Simulation summary

At the r²SCAN+rVV10 level, rhombohedral YOCl shows a formation energy relative to the convex hull of 0.0 meV atom⁻¹, an E_coh per atom of 6.34 eV/atom and a density ρ of 4.05 g/cm3.

At the r²SCAN+rVV10 level, monoclinic C14H10Br2CuN4 (P21/c) shows a formation energy relative to the convex hull of 308 meV atom⁻¹, an E_coh per atom of 5.04 eV/atom and a density ρ of 2.26 g/cm3.

According to r²SCAN+U, Rb3PuV2O8 (P-3m1) has a formation energy relative to the convex hull of 9 meV atom⁻¹ and a density ρ of 4.79 g/cm3.

At the r²SCAN+rVV10 level, (NH4)2ZnF4 (P21/c) shows a formation energy relative to the convex hull of 0.0 meV atom⁻¹, an E_coh per atom of 3.54 eV/atom and a density ρ of 2.60 g/cm3.

According to DFT (r2SCAN), SrAgAlF6 (P-31c) has a formation energy relative to the convex hull of 71 meV atom⁻¹, an E_coh per atom of 4.85 eV/atom and a density ρ of 4.49 g/cm3.

At the r²SCAN+rVV10 level, monoclinic KTlGa2I4 (P2/m) shows a formation energy relative to the convex hull of 108 meV atom⁻¹, an E_coh per atom of 2.62 eV/atom, a density ρ of 4.80 g/cm3 and a formation energy per atom including spin-orbit coupling of -0.691 eV/atom.

At the r²SCAN+rVV10 level, monoclinic Tl2PbI4 (C2/m) shows a formation energy relative to the convex hull of 22 meV atom⁻¹, an E_coh per atom of 2.66 eV/atom, a density ρ of 6.52 g/cm3 and a formation energy per atom including spin-orbit coupling of -0.626 eV/atom.

At the r²SCAN+rVV10 level, triclinic C8H10CuN4O6 (P-1) shows a formation energy relative to the convex hull of 153 meV atom⁻¹, an E_coh per atom of 4.84 eV/atom and a density ρ of 2.02 g/cm3.

According to r²SCAN+rVV10, monoclinic TiOCl3 (P21) has a formation energy relative to the convex hull of 30 meV atom⁻¹, an E_coh per atom of 4.31 eV/atom and a density ρ of 2.37 g/cm3.

At the r²SCAN+rVV10 level, triclinic C19H14F3N3 (P-1) shows a formation energy relative to the convex hull of 262 meV atom⁻¹, an E_coh per atom of 5.23 eV/atom and a density ρ of 1.56 g/cm3.

At the DFT (r2SCAN) level, K2S3O6 (Pnma) shows a formation energy relative to the convex hull of 41 meV atom⁻¹, an E_coh per atom of 4.11 eV/atom and a density ρ of 2.34 g/cm3. Experiment gives it a density of 2.32 g/cm³ (K5_1 type).

At the r²SCAN+rVV10 level, Ba6As2NBr3 (C2/m) shows a formation energy relative to the convex hull of 32 meV atom⁻¹, an E_coh per atom of 4.12 eV/atom and a density ρ of 4.86 g/cm3.

According to r²SCAN+rVV10, orthorhombic LiHgBr3 (Cmc21) has a formation energy relative to the convex hull of 27 meV atom⁻¹, an E_coh per atom of 2.35 eV/atom, a density ρ of 5.45 g/cm3 and a formation energy per atom including spin-orbit coupling of -0.990 eV/atom.

At the r²SCAN+rVV10 level, monoclinic Rb2NpPuSe4 (P2/m) shows a formation energy relative to the convex hull of 0.0 meV atom⁻¹, an E_coh per atom of 4.45 eV/atom, a density ρ of 6.30 g/cm3 and a formation energy per atom including spin-orbit coupling of -1.753 eV/atom.

According to r²SCAN+U, monoclinic Rb2CeInBr6 (P21/c) has a formation energy relative to the convex hull of 31 meV atom⁻¹ and a density ρ of 3.80 g/cm3.

At the r²SCAN+rVV10 level, triclinic C28H28Br2N2O12 (P-1) shows a formation energy relative to the convex hull of 202 meV atom⁻¹, an E_coh per atom of 4.96 eV/atom and a density ρ of 1.77 g/cm3.

According to r²SCAN+rVV10, orthorhombic Ba2ZnHfSe5 (Cmc21) has a formation energy relative to the convex hull of 29 meV atom⁻¹, an E_coh per atom of 4.70 eV/atom, a density ρ of 6.10 g/cm3 and a formation energy per atom including spin-orbit coupling of -1.772 eV/atom.

According to r²SCAN+rVV10, HfTe5 (Cm) has a formation energy relative to the convex hull of 40 meV atom⁻¹, an E_coh per atom of 3.66 eV/atom, a density ρ of 6.97 g/cm3 and a formation energy per atom including spin-orbit coupling of -0.457 eV/atom. In the lab, HfTe5 (Cmcm) shows a density of 6.858 g/cm³ (X-ray lattice constants).

According to DFT (r2SCAN), GaAsO3 (R3m) has a formation energy relative to the convex hull of 86 meV atom⁻¹, an E_coh per atom of 4.44 eV/atom and a density ρ of 5.14 g/cm3.

At the DFT (r2SCAN) level, BaReH9 (P63/mmc) shows a formation energy relative to the convex hull of 0.0 meV atom⁻¹, an E_coh per atom of 3.13 eV/atom, a density ρ of 4.88 g/cm3 and a formation energy per atom including spin-orbit coupling of -0.341 eV/atom. In experiments on BaReH9 (P63/mmc), the density is 4.86 g/cm³.

At the r²SCAN+U+rVV10 level, triclinic Ni(N2H5)2(SO4)2 (P-1) (remark: One compound that might be among its lowest competing phases, Ni9S8 (from the Materials Project, space group C222, with 34 atoms in its primitive cell), went uncalculated, so the energy above the hull may be too low) shows a formation energy relative to the convex hull of 85 meV atom⁻¹.

At the r²SCAN+U level, orthorhombic RbFeF3 (Cmmm) shows a formation energy relative to the convex hull of 6 meV atom⁻¹ and a density ρ of 4.54 g/cm3.

According to DFT (r2SCAN), Li2NiH6 (Fm-3m) has a formation energy relative to the convex hull of 8 meV atom⁻¹, an E_coh per atom of 2.68 eV/atom and a density ρ of 2.02 g/cm3.

According to r²SCAN+U, MnPtTiO6 (P-31c) has a formation energy relative to the convex hull of 102 meV atom⁻¹, a density ρ of 7.32 g/cm3 and a formation energy per atom including spin-orbit coupling of -1.861 eV/atom.

According to r²SCAN+rVV10, hexagonal Cs6K3GaSb4 (P63/mmc) has a formation energy relative to the convex hull of 0.0 meV atom⁻¹, an E_coh per atom of 2.18 eV/atom, a density ρ of 4.13 g/cm3 and a formation energy per atom including spin-orbit coupling of -0.634 eV/atom. Experimentally, Cs6K3GaSb4 (P63/mmc) has a density of 4.075 g/cm³ (hexagonal, calculated from X-ray cell).

According to r²SCAN+U, Al2Np2O5 (P4/mmm) has a formation energy relative to the convex hull of 98 meV atom⁻¹ and a density ρ of 9.72 g/cm3.

At the r²SCAN+rVV10 level, monoclinic Cs3Bi2NpS6 (C2/m) shows a formation energy relative to the convex hull of 0.0 meV atom⁻¹, an E_coh per atom of 3.84 eV/atom, a density ρ of 5.70 g/cm3 and a formation energy per atom including spin-orbit coupling of -1.194 eV/atom.

According to r²SCAN+U, monoclinic Na3FeO3 (P21/c) has a formation energy relative to the convex hull of 0.0 meV atom⁻¹ and a density ρ of 3.04 g/cm3.

At the r²SCAN+U level, SrBe2MnF8 (C2/m) shows a formation energy relative to the convex hull of 38 meV atom⁻¹ and a density ρ of 3.31 g/cm3.

At the r²SCAN+U level, monoclinic Na2ZnCoF6 (P21/c) shows a formation energy relative to the convex hull of 1 meV atom⁻¹ and a density ρ of 4.06 g/cm3.

According to r²SCAN+U, monoclinic Ba2PuTaO6 (C2/m) has a formation energy relative to the convex hull of 0.0 meV atom⁻¹ and a density ρ of 8.37 g/cm3.

At the DFT (r2SCAN) level, triclinic CuAuF4 (P-1) shows a formation energy relative to the convex hull of 101 meV atom⁻¹, an E_coh per atom of 3.15 eV/atom, a density ρ of 6.66 g/cm3 and a formation energy per atom including spin-orbit coupling of -1.351 eV/atom.